First-principles data

Na3Li2Fe3Zr2Ti2O15 (P3) by DFT (r2SCAN) → gain of the lowest order found, collinear or not, over the try's own 19.0 meV per magnetic atom, gain of a non-collinear order with the crystal held 26.5 meV per magnetic atom, angle between the nearest spins that lie on no one line 120 °, gain of a non-collinear order over the lowest collinear one 15.6 meV per magnetic atom, gain of a non-coplanar order over the lowest flat or collinear one 0.0 meV per magnetic atom, lead of the lowest order, collinear or not, over parallel spins 399 meV per magnetic atom
Ag3Sr5 (I4/mcm, #140) by DFT (r2SCAN) → plasma frequency 2.37 eV, rms Fermi velocity 3.54 ×10⁵ m/s, resistivity times mean free path 33.1 ×10⁻¹⁶ Ω m², lowest plasma frequency 2.25 eV, highest plasma frequency 2.42 eV, resistivity times mean free path along best axis 31.6 ×10⁻¹⁶ Ω m²
CsNiCl3-type CdCsBr3 by r2SCAN+rVV10 → energy of formation -1.50 eV per atom [experiment: formation enthalpy = -1.54 eV/atom (powder, 298.1 K, solution calorimetry)]
C5H15NO7P2 (P-1) by r2SCAN+rVV10 → volume 8.4 Å³ per atom
Pt4Mo5 (I4/mmm, #139) by MEAM (force field) → elastic constant C44 138.7 GPa, Poisson's ratio (Hill average) 0.343, longitudinal speed of sound in a polycrystal 5.122 km/s, transverse speed of sound in a polycrystal 2.503 km/s, elastic Debye temperature 339.6 K
VO2F (Cc, #9) by DFT (r2SCAN) → strongest Raman line 187 cm-1, strongest Raman line percent of area 29, strongest Raman line efficiency 5800 ×10⁻⁹ per cm per sr, total Raman efficiency 20000 ×10⁻⁹ per cm per sr, mean electronic permittivity 4.88
Ba6Te5S (C2/m, #12) by r2SCAN+rVV10 → shear modulus 19.6 GPa, Young's modulus 49.3 GPa, Poisson ratio 0.26, density 5.00 g/cm³, hydrostatic bulk modulus 33.9 GPa, universal anisotropy index 1.4
ScTaCoSi2 (C2/m), on the lattice of ScZrCoSi2 by DFT (r2SCAN) → density of states within about 0.2 eV of the Fermi level 0.637 states/eV per atom